compound; symmetry; case; functional; remark; result; observed
Ca2AgIn; Fm-3m; -; DFT-r2SCAN; -; "interband contribution to ε_2 at 0.5 eV 71; interband contribution to ε_2 at 0.75 eV 23; interband contribution to ε_2 at 1 eV 8.4; interband contribution to ε_2 at 1.25 eV 5.0; interband contribution to ε_2 at 1.5 eV 4.0; interband contribution to ε_2 at 2 eV 4.3"; -
CaLaPd2; P4/mmm; -; DFT-r2SCAN; -; "minimum La–Pd interatomic distance 3.10 Å; minimum Ca–Pd interatomic distance 3.13 Å"; -
6H-BaRuO3; -; N dopant on an O site (site 1 of 2), 1 in 18; DFT-HSE06; -; DOS within ~0.4 eV of E_F 0.265 states/eV per atom; -
Kr; Fm-3m; -; HSE06+D3; doubtful: two programs disagree under rVV10; harmonic mean of the directional hole effective masses 2.855 m_e; -
CdGeN2; Pna21; C on N's site, site 4a at 0.11 0.16 0.42; DFT-HSE06; -; "transition level ε(+3/0) measured from the VBM 0.60 eV; transition level ε(+3/0) measured down from the CBM 1.67 eV; transition level ε(0/-1) measured from the VBM 1.37 eV; transition level ε(0/-1) measured down from the CBM 0.90 eV"; -
BiGeSbO6; P312; -; DFT-r2SCAN; -; formation energy per atom -1.61 eV/atom; -
CaGd2O4; Fd-3m; -; DFT-r2SCAN; -; "maximum phonon frequency 548 cm⁻¹; DOS-weighted average phonon frequency ω_av 281 cm⁻¹; Debye temperature from the mean phonon frequency 539 K; largest gap in the vibrational density of states (VDOS) 56 cm⁻¹; phonon zero-point energy E_ZP 52.3 meV per atom; gravimetric heat capacity at constant volume (298 K) 0.351 kJ/(kg K)"; -
TiO2-II; Pbcn; -1.5% biaxial strain in the (001) plane; DFT-r2SCAN; -; "lowest ω_opt(Γ) (< 0 if imaginary) 155.4 cm⁻¹; ⟨ε_∞⟩ 6.742; zero-frequency electronic refractive index (directional average) 2.596"; "unstrained TiO2 (anatase, I41/amd): refractive index 2.5612 (at 589.3 nm); unstrained TiO2 (rutile, P42/mnm): electronic permittivity 7.37 (weighted mean over directions)"
IrTeO6; R-3; -; DFT-r2SCAN; -; net magnetic moment per magnetic atom with unconstrained spin directions 0.00 Bohr magnetons; -
Ta2BS2; P6_3/mmc; -; optB86b-vdW; -; atomic volume 16.6 Å³/atom; -
Ni2PdCu9; P4/mmm; -; DFT-r2SCAN; -; density of states at the Fermi level 0.44 per eV per atom; -
elpasolite Cs2AgBiCl6; -; -2.4% biaxial strain in the (001) plane; r2SCAN+D3(BJ)-ATM; -; atomic volume 30.3 Å³/atom; unstrained Cs2AgBiCl6 (Fm-3m): volume 31.43 Å³/atom (293 K, diffraction)
Sc3MgN; Pm-3m; -; DFT-r2SCAN; -; formation energy per atom -0.90 eV/atom; -
Hf3FeRu2; P4/mmm; -; DFT-r2SCAN; -; Weiss constant θ 433 K; -
TiPd6Bi; P4/mmm; -; DFT-r2SCAN; -; DOS within ~0.2 eV of E_F 0.493 states/eV per atom; -
InB3P3As; Cm; +1% biaxial strain in the (001) plane, other dimensions held; DFT-HSE06; -; computed lowest direct band-gap energy E_dir 0.937 eV; -
(0001) YIn(BO3)2 surface; R-3; top layer a half-occupied layer of In, then BO3; DFT-r2SCAN; -; "empty surface state depth below E_C 1.09 eV; scalar surface stress ½ Tr f (positive if tensile) -2.9 N/m"; -
BaCu2S2; I4_1/amd; -; DFT-r2SCAN; -; "electric field gradient V_zz at Ba 1.83 ×10²¹ V/m²; electric field gradient asymmetry η at the barium nucleus 0.00; abs(C_Q) for Ba 10.4 MHz; highest NQR transition frequency for Ba 5.22 MHz; electric field gradient V_zz at Cu -10.5 ×10²¹ V/m²; electric field gradient asymmetry η at the copper nucleus 0.14"; -
TaMoSi; Ima2; -; PBEsol+DMFT; -; computed E_gap 0.00 eV; -
Ti4SnC3; P6_3/mmc; -; the bands' velocities (r2SCAN, with PBEsol's spin-orbit correction); -; unscreened plasma frequency (r2SCAN, spin-orbit corrected where applicable) 3.48 eV; -
Cs4HoY3Se8; R-3m; -; r2SCAN+rVV10; -; "electron density-of-states effective mass 1.1 m_e; effective density of states in the conduction band at 300 K 2.9e+19 cm⁻³; energy separation between the two lowest conduction bands 0.00 eV; hole effective mass 0.75 m_e; effective hole mass for density of states calculations 1.5 m_e; 300 K effective density of valence-band states N_V 4.8e+19 cm⁻³"; -
Hf2Ru5ZnB2; P4/mbm; -; DFT-r2SCAN; -; "mean net atomic charge of Hf from Bader analysis 1.74 e; mean net atomic charge of Ru from Bader analysis -0.58 e; mean net atomic charge of Zn from Bader analysis 0.14 e; mean net atomic charge of B from Bader analysis -0.35 e"; -
Ta3Mo5C4N4; Cm; B dopant on a C site (site 3 of 3), 1 in 8; DFT-r2SCAN; -; "unit-cell edge length a 10.10 Å; cell length b 5.878 Å; c-axis lattice parameter 5.734 Å; average nearest-neighbor distance at the 6-coordinate dopant site 2.230 Å; change in average atomic volume 0.616 %"; -
In4SbAs3; P-43m; -; DFT-HSE06; -; computed E_gap 0.21 eV; -